Formula & Symmetry & System & measured & Method & Computed band gap [eV] \\
\hline
SrIr2O5 & C2/m, No. 12 & - & - & r²SCAN & 0.0 \\
kesterite-type copper zinc germanium sulfide & - & ε_biax = +3% in the (110) plane, all other strains zero & unstrained Cu2ZnGeS4 (I-4): band gap = 2.25 eV (single crystal, spectroscopic ellipsometry at room temperature) & PBE0-1/3 & 3.2 \\
CrTiO4 & C2/m & - & - & HSE06 & 2.1 \\
K2TlPO4 & Imm2, No. 44 & - & - & RS-DDH & 6.3 \\
GaBN2 & P3m1, No. 156 & - & - & MGGAC & 4.1 \\
SrTe2 & P63/mmc, No. 194 & - & - & HSE06+D3 & 1.5 \\
K2ZnSb2Te5 & P21/m, No. 11 & - & - & HSEsol & 1.4 \\
CHB & P4/nmm, No. 129 & - & - & HSE06 & 2.3 \\
SrSb4O6Br2 & I4/mmm, No. 139 & +1.5% equibiaxial strain in (001) & - & HSE06+D3 & 0.8 \\
Ba2InO & Cmcm, No. 63 & - & - & HSE06 & 0.0 \\
Na2BiPuS4 & P2/m, No. 10 & - & - & HSE06 & 2.3 \\
K2CdSi & Cmcm, No. 63 & - & - & HSE06 & 0.4 \\